Simulation summary

Calculations on CdS(10-10) covered by ZrCr2 with r²SCAN yield an interface energy of 0.18 J/m². Calculations on GeIrLa [P2_13] with r²SCAN yield a states at the Fermi level per eV per atom of its element (La 5d) of 0.30, a states at the Fermi level per eV per atom of its element (La 4f) of 0.040, a states at the Fermi level per eV per atom of its element (Ir 5d) of 0.22, a states at the Fermi level per eV per atom of its element (Ge 4s) of 0.012 and a states at the Fermi level per eV per atom of its element (Ge 4p) of 0.20. Calculations on Cl8MnPb3 [C222] with HSE06 yield a sizes of the largest moments within atomic spheres (Mn) of 4.51 μB. With r2SCAN+rVV10, we obtain for the (0001) surface of CaCuBi [P63/mmc] (ending in half a plane of Ca over CuBi) a surface energy of 0.94 J/m2. Calculations on BaSb2F8 [C2/m] with r2SCAN+rVV10 yield an energy above hull of 43 meV/atom, a cohesive energy of 4.33 eV/atom, a density of 5.22 g/cm³ and a formation energy with spin-orbit coupling of -2.968 eV/atom. Calculations on BaClN3 [P2_1/m] (300 K) with r²SCAN yield a lattice thermal conductivity (a) of 2.3 W/(m K), a lattice thermal conductivity (b) of 1.8 W/(m K) and a lattice thermal conductivity (c) of 1.5 W/(m K). Calculations on Hf7B4C4 [Immm] with r2SCAN, harmonic yield a top of the phonon spectrum by r2SCAN of 724 cm⁻¹, a lowest phonon among the waves that double the cell (negative if imaginary) by r2SCAN of 35 cm⁻¹, a ratio of the lowest phonon gap's upper edge to its lower (1 if there is no gap) by r2SCAN of 1.73 and a harmonic heat capacity per volume at 298 K by r2SCAN of 2.514 MJ/(m³·K). With r2SCAN+rVV10, we obtain for Br6K5Rb [C2/m] an elastic constant (C44) of 14.8 GPa, an elastic constant (C55) of 14.8 GPa, an elastic constant (C66) of 9.8 GPa, an elastic constant (C15) of -7.1 GPa, an elastic constant (C25) of 7.1 GPa and an elastic constant (C35) of 0.0 GPa. Calculations on a neutral Mo-on-Hf antisite in HfTiMo2N2 [Pm] (24-atom cell) with PBEsol yield a density of states within about 0.4 eV of the Fermi level of 0.519 states/eV per atom. Calculations on Ag4F7Mg [C2/m] with HSE06 yield a theoretical gap of one spin of 2.98 eV. Calculations on Zn4SSeTe2 [R3m] with PBEsol yield a lattice constant a of 4.095 Å, a lattice constant c of 40.09 Å, a density of 5.373 g/cm³ and a mean distance to the nearest neighbour of 2.456 Å. With r2SCAN+SOC, we obtain for CB electrons in Ag2BiS4Sc [P2/m] (remark: The undoped crystal's own electrons and holes change the coefficient by 10 μV/K or more up to 10¹⁸ per cm³ at 900 K, and the second set's often at heavier doping and lower temperature too. Those values hang on the gap, and on giving electrons and holes the same relaxation time. r2SCAN usually makes a gap too narrow. HSE06 gives these bands a gap of 1.15 eV) a Seebeck coefficient at 900 K (doping 1e+18 per cm³) of -335 μV/K, a Seebeck coefficient at 900 K (doping 1e+19 per cm³) of -498 μV/K, a Seebeck coefficient at 900 K (doping 1e+20 per cm³) of -312 μV/K and a Seebeck coefficient at 900 K (doping 1e+21 per cm³) of -138 μV/K. Measurements on bulk Ge2Sc (Cmcm) find a band gap of 0 eV (a metal, no gap). With PBEsol, we obtain for the Ge2Sc(001) surface [Cmcm] (3.8 Å thin film) a theoretical band gap of 0.00 eV. With r2SCAN+rVV10 shifted to the HSE06 gap, we obtain for C5H12MgN2O9 [P-1] a refractive index at 589 nm (perpendicular to the bc plane) of 1.46, a refractive index at 589 nm (at 27° from c) of 1.72 and a refractive index at 589 nm (at 37° from b) of 1.86. With r²SCAN, we obtain for BaSrO2 [R-3m] a bulk over shear modulus of 1.81, a longitudinal sound speed of 5.10 km/s, a transverse sound speed of 2.88 km/s, a mean sound speed of 3.20 km/s, a Debye temperature of 356 K and a minimum lattice thermal conductivity of 0.84 W/(m K). Calculations on AgBa3Cu2O6 [C2/m] with MACE-MPA-0 (machine-learned potential) yield an energy of formation of -1.66 eV/atom. Calculations on La3MgZn4 [R-3m] with r²SCAN yield an interband ε2 (3 eV) of 8.2 and an interband ε2 (5 eV) of 6.6. With r²SCAN, we obtain for CoFeNiTi [Pmmm] a site moments (Ti) of -0.65 μB, a site moments (Fe) of 2.50 μB, a site moments (Co) of 1.32 μB and a site moments (Ni) of 0.12 μB. Calculations on K2Pt(OH)6 [P-3] with r2SCAN+rVV10 yield an exfoliation energy of 30.3 meV/Å², an exfoliation energy of 69 meV/atom, an exfoliation energy from a better stacking of 36.3 meV/Å² and a layer ionisation energy of 5.07 eV. Calculations on amorphous silicon barium lanthanum oxynitride (Si0.7Ba0.2La0.1O1.361N0.259) with r2SCAN+rVV10 (remark: a learned potential made the glass) yield a density of 3.76 g/cm³. With r²SCAN, we obtain for UNi2 [P63/mmc] an absorption of a small sphere in water (400 to 700 nm) of 9.4 μm²/μm³ and an absorption of a small sphere in water (700 to 1350 nm) of 2.9 μm²/μm³. With TASK, we obtain for HgPbSe2 [R3m] a theoretical band gap of 0.98 eV. With r²SCAN, we obtain for orthorhombic Bi2Nb2O9Sr an electronic permittivity of 5.43, an ionic permittivity of 90.2, a refractive index of 2.33, a birefringence of 0.026, a reflectance below the gap of 0.160 and an electronic polarisability of 27.7 Å³ per formula unit. Calculations on the LiO3Sb(11-20) surface [R-3c] (5.2 Å thin film) with HSE06 yield a theoretical band gap of 3.26 eV.